Calculated properties

calcium gold germanide (CaAuGe) (space group P6_3/mmc) by r2SCAN -> calculated E_gap 0.0 eV
LaCr2SiGeC (space group P4mm) by HSE06 -> calculated E_gap 0.0 eV
rhombohedral dibismuth tritelluride, -3% strain applied along the [11-20] axis by LDA -> calculated E_gap 0.4 eV [experiment: unstrained Bi2Te3 (tetradymite-type, R-3m): band gap 0.13 eV (300 K)]
cesium tantalum sulfide (CsTaS3) (space group P6_3mc) by HSE06 -> calculated E_gap 1.1 eV
Na3MoO4Cl (space group P4/nmm) by r2SCAN0 -> calculated E_gap 7.2 eV
C5H6N2O4 (space group P-1) by HSE06+D3 -> calculated E_gap 5.0 eV
C10H8ClCuN2S (space group P-1) by HSE06 -> calculated E_gap 2.4 eV
Li3Mn2ZrSe6 (space group C2/m) by r2SCAN -> calculated E_gap 0.0 eV
manganese aluminum boride (Mn3Al2B2) (space group Cmmm), AFM, alternating (100) planes by HSE06 -> calculated E_gap 0.0 eV
LiBa2IO6 (space group Fm-3m) by HSE06 -> calculated E_gap 4.2 eV
Cd4Br5Cl3 (space group Pm) by r2SCAN+D3(BJ) -> calculated E_gap 3.6 eV
Gd-211 (Gd-211) by HSE06+D3 -> calculated E_gap 3.7 eV
cesium magnesium nickel chloride (CsMgNiCl6) (space group C2) by HSE06 -> calculated E_gap 1.5 eV
LaSbAs2O8 (space group I-4) by PBEsol0 -> calculated E_gap 5.1 eV
intermetallic V2MoCo9 (space group P-3m1) by HISS -> calculated E_gap 0.0 eV
Cs2InV2F7 (space group I4/mmm) by HSE06 -> calculated E_gap 2.9 eV
Ti3SBr6Cl (space group P3m1) by r2SCAN+U+rVV10 -> calculated E_gap 1.5 eV
rubidium thorium chloride (Rb2ThCl8) (space group C2/m) by HSE06 -> calculated E_gap 4.3 eV
LaBi3O4Br4 (space group Amm2) by HSE06 -> calculated E_gap 3.1 eV
Yb2Ge (space group Pnma) by HSE06 -> calculated E_gap 0.1 eV
Rb2MnPo2S6 (space group P6_3/mcm) by r2SCAN+rVV10 -> calculated E_gap 1.1 eV
C24H20FeN10O2 (space group P-1) by HSE06 -> calculated E_gap 1.9 eV
intermetallic ZrZn (space group P4/mmm) by PBEsol -> calculated E_gap 0.0 eV
ScAlSiO5 (space group P-1) by r2SCAN -> calculated E_gap 5.2 eV
Au2SnBi (space group P-6m2), (11-20) surface, 8.9 Å film by HSE06 -> calculated E_gap 0.0 eV
scheelite-type hafnium germanate by BEEF-vdW -> calculated E_gap 4.1 eV
intermetallic Ti3Zn2Ga (space group Cmmm) by HSE06 -> calculated E_gap 0.0 eV
2H-CuAlO2 (space group P63/mmc) by HSE06 -> calculated E_gap 3.5 eV
Cu2ZnSiS4 (space group Pmn21), +0.75% uniaxial strain along [001] by HSE06 -> calculated E_gap 2.7 eV [experiment: unstrained Cu2ZnSiS4 (wurtz-stannite, Pmn21): band gap 3.1 eV (indirect, E parallel to c, extrapolated to 0 K)]
hafnium trisulphide (HfS3) (space group Cmcm) by HSE06+D3 -> calculated E_gap 1.8 eV [experiment: HfS3 (P21/m): band gap 1.95 eV]
ordered Ga0.25Al0.75As0.75Sb0.25 (space group Cm) by DD-RSH-CAM -> calculated E_gap 1.6 eV
intermetallic FeCoPd4Pt10 (space group C2/m) by HSE06 -> calculated E_gap 0.0 eV